Crystal  Symmetry  System  experimental value  Functional  Result
monoclinic RbNi4O8  C2/m  element: Ni  -  a learned potential, harmonic, at constant volume, on a structure that the potential relaxed and DFT didn't  harmonic phonon heat capacity at 298 K calculated with a machine-learned potential 228 J/(mol K)
monoclinic NiCoFe2Se8  P2  -  -  PBEsol+DMFT at 600 K with a fixed double counting  minimum of the magnetic-ion character at the VBM and at the CBM (DMFT, 0 if gapless or if the gap is set by a wide band) 0.0 %; electronic heat capacity coefficient by DMFT 40 mJ/(mol K²)
cubic MgCu2  Fd-3m  -  heat capacity 72 J/(mol K) (298 K), standard entropy 97.9 J/(mol K) (cubic, 298 K)  PET-OMAD-S (machine-learned potential)  wavenumber of the lowest-lying optical phonon at the Brillouin zone centre (negative if imaginary) 102.7 cm-1; linear CTE α_avg (300 K) 16.75 ppm/°C; average Grüneisen parameter at room temperature 1.698; isobaric heat capacity at room temperature 72.09 J/(mol K); S(298.15 K) 95.73 J/(mol K)
rocksalt AgBr  -  pressurized to 2 GPa  AgBr (Fm-3m) at ambient pressure: linear thermal expansion coefficient 34.3 10⁻⁶/K (300 K), Grüneisen parameter 2.1 (from thermal expansion, compressibility and heat capacity), standard entropy 107.1 J/(mol K) (298.15 K, evaluated compilation); AgBr (cubic, Fm-3m) at ambient pressure: heat capacity 52.38 J/(mol K)  PET-OMAD-S (machine-learned potential)  linear CTE α_avg (300 K) 21.38 ppm/°C; average Grüneisen parameter at room temperature 2.118; isobaric heat capacity at room temperature 51.08 J/(mol K); S(298.15 K) 101.90 J/(mol K)
monoclinic NaPb2SbTe4  C2/m  -  -  a learned potential, harmonic, on a structure that the potential relaxed and DFT didn't  edge ratio ν_high/ν_low of the lowest-lying vibrational band gap predicted by an ML potential (1 for a gapless spectrum) 1; MLIP zero-point energy E_ZPE 15.7 meV/atom; vibrational entropy at 298 K by a learned potential 402.4 J/(mol K)
orthorhombic PaUCo2  P222_1  -  -  PBEsol, harmonic  edge ratio ν_high/ν_low of the lowest-frequency vibrational band gap calculated with PBEsol (1 if no gap opens) 1.1; ZPE (PBEsol) 25.4 meV/atom; vibrational entropy at 298 K (PBEsol) 152.8 J/(mol K)
β-LiAg  Pm-3m  -  -  PET-OMAD-S (machine-learned potential)  linear CTE α_avg (300 K) 34.06 ppm/°C; average Grüneisen parameter at room temperature 1.992; isobaric heat capacity at room temperature 47.16 J/(mol K); S(298.15 K) 67.12 J/(mol K)
tetragonal CaNi2Si2  I4/mmm  -  -  PET-OMAD-S (machine-learned potential)  wavenumber of the lowest-lying optical phonon at the Brillouin zone centre (negative if imaginary) 135.7 cm-1; linear CTE α_avg (300 K) 13.56 ppm/°C; average Grüneisen parameter at room temperature 1.766; isobaric heat capacity at room temperature 113.55 J/(mol K); S(298.15 K) 131.55 J/(mol K)
CaAl2Si2-type BaCd2As2  -  -  -  PET-OMAD-S (machine-learned potential)  S(298.15 K) 218.70 J/(mol K)
RuCuAl2  P4/mmm  -  -  PBEsol  wavenumber of the lowest-lying optical phonon at the Brillouin zone centre (negative if imaginary) 145.0 cm-1; linear CTE α_avg (300 K) 10.40 ppm/°C; average Grüneisen parameter at room temperature 1.863; isobaric heat capacity at room temperature 91.56 J/(mol K); S(298.15 K) 104.96 J/(mol K)
cubic LuTl3  Pm-3m  -  -  PET-MAD, quasi-harmonic to first order, at constant pressure (on a structure that the potential relaxed and DFT didn't)  heat capacity at constant pressure at 300 K by a learned potential 102.4 J/(mol K)
B1 BaO  -  -  linear thermal expansion coefficient 17.8 10⁻⁶/K (mean), Grüneisen parameter 1.56, heat capacity 47.3 J/(mol K) (298.15 K), standard entropy 70.42 J/(mol K) (298 K)  LDA  linear CTE α_avg (300 K) 12.48 ppm/°C; average Grüneisen parameter at room temperature 1.691; isobaric heat capacity at room temperature 47.70 J/(mol K); S(298.15 K) 70.58 J/(mol K)